First-principles data

At the PBEsol+DMFT at 600 K with a fixed double counting, paramagnetic level, NiCoFe2Se8 (P2) shows an energy gap from paramagnetic DMFT of 0.0 eV, a DFT+DMFT mass enhancement factor of 1.9, a Sommerfeld parameter γ per f.u. in dynamical mean-field theory (DMFT) of 39.4 mJ/(mol K²), a maximum DMFT instantaneous local moment √⟨m_z²⟩ of 1.58 μB and a largest long-lived local moment of the paramagnet along a single axis from dynamical mean-field theory of 0.6 μB.

At the HSE06 defect energies with mass action level, MoTe2 containing 10^20.1 Sb atoms/cm³, grown at 800 °C and anion richness 0 (0 = anion-poor, 1 = anion-rich) (remark: an upper limit) shows a log₁₀ of the charge carried by compensating defects in e per cm³ of 12.

According to DD-r²SCANH with spin-orbit coupling, LuCuO2 (P63/mmc) has a computed Eg of 4.50 eV.

At the the learned potential PET-MAD, at its own relaxed structure and not DFT's level, rhodium monosulfide (RhS) (No. 194) shows a volume after relaxation with a machine-learning potential only of 14.69 Å^3/atom, a MLIP formation energy of the MLIP-relaxed structure of -0.383 eV atom⁻¹ and an energy relative to competing phases after MLIP-only relaxation of 190 meV/atom.

At the r²SCAN+rVV10 level, SrMg2N2 (No. 164) shows a hole effective mass in the heaviest direction of 1.27 m_0, a vertical energy spacing from the valence band edge to the next band below of 0.02 eV, a minimum interband spacing to the next-higher band over near-edge electron states of 2.13 eV, a smallest energy separation to the next band among states near the valence band maximum of 0.00 eV, a splitting between the spin-up and spin-down conduction band minima of 0.00 eV and an energy separation between the VBM and the opposite-spin valence band edge of 0.00 eV.

According to HSE06, RbYO2 (No. 166) has a computed Eg of 5.16 eV.

At the r²SCAN level, Ba3In2O6 (No. 139) shows a ρ of 6.41 g/cm³, an energy relative to competing phases of -16 meV/atom and an E_coh of 4.95 eV atom⁻¹.

According to HSE06, AuSiP (R3m) (remark: without LO-TO splitting) has a highest phonon wavenumber at q = 0 (without LO–TO splitting) of 559 1/cm.

At the r²SCAN level, ErTeI (Pmmn) (temperature: 300, carriers: holes, doping: 19) shows a μh (AMSET, 300 K, second-best axis) of 35 cm²/(V s), a hole conductivity σp from AMSET (10¹⁹ holes/cm³, 300 K) of 97 S/cm and a deformation potential E_def of the valence band of 2.0 eV.

At the r²SCAN+rVV10 level, chromic anhydride (CrO3) (No. 40) shows a rigidity modulus of 10 GPa and an E of 26 GPa.

According to r²SCAN, YZnSi (No. 119) has a ρ of 5.16 g/cm³, an energy relative to competing phases of 40 meV/atom, an E_coh of 4.11 eV atom⁻¹ and a DOS at EF of 0.40 per eV per atom.

At the PBE level, IrCuAl (Imma) (at 12 GPa) shows an atomic volume of 13.7 Å^3/atom.

At the r²SCAN level, RhPdAs (No. 189) shows a ρ of 10.59 g/cm³, an E_coh of 4.62 eV atom⁻¹ and a DOS at EF of 0.24 per eV per atom.

At the PBE+D4 level, InBAsSb (No. 25) shows an atomic volume of 23.0 Å^3/atom.

According to r²SCAN+rVV10, magnesium fluorozirconate (MgZrF6) (No. 148) has a computed minimum direct energy gap of 7.81 eV.

At the r²SCAN level, NiSiP2 (P-4m2) shows a rigidity modulus of 46.8 GPa and an E of 124 GPa.

At the SevenNet-0 (machine-learned potential) level, InScO3 (No. 167) shows a minimum optical phonon frequency ω_min at the Γ point (imaginary modes negative) of -138.7 1/cm.

At the PET-MAD-S 1.6 (machine-learned potential) level, TaNb2 (No. 227) shows a bulk elastic modulus of 164 GPa.

When unstrained InN (P63mc) is measured, the volume is 15.39 Å³/atom (diffraction). According to PBE+D4, wurtzite indium mononitride (-3% isotropic strain within the (0001) plane) has an atomic volume of 15.3 Å^3/atom.

According to r²SCAN+rVV10, Fe2NBr (No. 33) has a largest atom-resolved magnetic moment of 2.94 μB, a μ0M of 0.00 T and a magnetic energy difference ΔE = E_other − EFM (lowest-energy other order) of -330 meV per magnetic atom.

According to r²SCAN+U, KFeSn3O8 (No. 8) has an atomic volume of 13.2 Å^3/atom.

According to HSE (25% exact exchange, 33% in cubic BN) defect energies in mass action, BAs incorporating 10% BP and 10^18.75 beryllium atoms per cm³, grown at 900 °C with anion share 0.25 under a hydrogen pressure of 10^−3 bar and subsequently heat-treated at 575 °C has a log₁₀ of the free-hole density nh in cm⁻³ of 18.73 and a μ − μ_sat of -0.118 eV.

At the PBEsol level, TaNbMoC2 (R3m) (on the lattice of ZrNbMoC2) shows a density of states within about 0.2 eV of the Fermi energy of 0.571 states/eV per atom, a direction-averaged Drude plasma frequency of 5.489 eV, a Drude ħω_p (ab-plane component) of 5.205 eV, a Drude plasma energy ħω_p along the c axis of 6.016 eV, a ρ × λ (directional average) of 8.700 10⁻¹⁶ Ω m² and a resistivity–mean free path product in the basal plane of 9.454 10⁻¹⁶ Ω m².

At the r²SCAN+U+rVV10 level, SrCrO2 (No. 63) shows a largest atom-resolved magnetic moment of 2.65 μB, a μ0M of 0.00 T and a magnetic energy difference ΔE = E_other − EFM (lowest-energy other order) of -439 meV per magnetic atom.

In the lab, AgReO4 (I41/a) shows a highest zone-centre phonon of 943 cm⁻¹ (powder, Raman). At the a learned potential, harmonic, on a structure that the potential relaxed and DFT didn't level, silver(I) perrhenate (AgReO4) (No. 14) shows a frequency of the softest zone-centre optic mode with a machine-learning interatomic potential (negative when imaginary) of -19 1/cm, a MLIP highest zone-center phonon frequency without the non-analytical correction of 988 1/cm, a lowest phonon frequency at cell-doubling wavevectors from a machine-learning potential (negative if imaginary) of -17 1/cm, a MLIP minimum phonon frequency ω_min (negative if imaginary, otherwise 0) of -19 1/cm and a maximum phonon frequency (machine-learning potential) of 993 1/cm.

According to r²SCAN+U, magnesium dimolybdate (MgMo2O7) (No. 148) has a net magnetic moment μ of 0.00 μB per atom.

As measured, Ti2Sn (P63/mmc) has a volume of 17.81 Å³/atom (diffraction). According to r²SCAN, Ti2Sn (P21/m) has an atomic volume of 19.3 Å^3/atom.

At the PBE level, Ba2BiNbO6 (No. 148) shows a net magnetic moment μ of 0.00 μB per atom.

At the PBEsol level, B2 MgSc (Pm-3m) shows a density of states within about 0.2 eV of the Fermi energy of 1.236 states/eV per atom, a ⟨vF⟩ of 3.171 10⁵ m/s, a direction-averaged Drude plasma frequency of 4.274 eV and a ρ × λ (directional average) of 10.02 10⁻¹⁶ Ω m².

Experiment gives K2PdBr4 (P4/mmm) a volume of 33.79 Å³/atom (diffraction). At the PBE level, K2PdBr4 (P4/mmm) shows an atomic volume of 36.0 Å^3/atom.

At the HSE06 level, lead chloride fluoride (PbClF) (No. 62) shows a net magnetic moment μ of 0.00 μB per atom.

According to r²SCAN+rVV10, Sr3Zn3Sb4 (I-43d) has a static dielectric constant ε0 of 26.1.